DFT results

At the BLYP level, covellite CuS (remark: without LO-TO splitting) shows a highest optical phonon frequency at Γ of 390 1/cm. In experiments on CuS (P63/mmc), the highest zone-centre phonon is 475 cm⁻¹ (film, Raman spectroscopy).
According to SevenNet-l3i5 (machine-learned potential), Ba2HfO4 (Pbam) has a lowest Γ-point phonon frequency excluding acoustic modes (imaginary reported as negative) of -68.85 1/cm.
At the r²SCAN level, N on Te's site next to interstitial H in ZnTe (F-43m) shows a binding energy E_b (energy cost of separating the pair) for (N_Te–H_i)× formed from N_Te′ + H_i• of 2.17 eV.
At the r²SCAN level, MgThN2 (Pnma) shows a ratio of bulk modulus to shear modulus of 1.91, a longitudinal speed of sound of 5.60 km/s, a speed of sound (transverse waves) of 3.11 km/s, a mean sound velocity v_m of 3.46 km/s, a characteristic Debye temperature Θ of 429 K and a glass limit of κ_lat of 1.1 W/(m·K).
According to r²SCAN, Pd on the Pt site (Pd_Pt) in Ba6PtNi (P-31c) (substitution level 1/4) has a substitution energy E_sub of 0.85 eV.
According to HSE06, LiLuNiSn (F-43m) (+1% biaxial strain parallel to (001)) has a lowest Γ-point phonon frequency excluding acoustic modes (imaginary reported as negative) of 140.7 1/cm.
At the HSE06 level, the neutral As vacancy (V_As) in Cu5SnAs (P4/mmm) (cell size N_atoms = 28) shows a mean density of states in a window of roughly ±0.4 eV centred on E_F of 0.214 states/eV per atom.
At the HSE06 level, the (001) surface of Sc2W2C3 (C2/m) (5.2 Å film) shows a calculated E_g of 0.00 eV.